- Cu9Al4 (γ2 (D8_3), P-43m, Z = 4, phase in aluminium bronze): cell volume (lab-measured) 656 Å³
- ErAlO3 ((1,0)-type, P63/mmc, 10 atoms per cell): cell volume (lab-measured) 122 Å³
- MnCoSi (Pnma, Z = 4, polycrystal, 295 K, X-ray diffraction): cell volume (lab-measured) 148 Å³
- C11H8N2 (P-1, 42 atoms per cell, 296 K, diffraction): cell volume (lab-measured) 455 Å³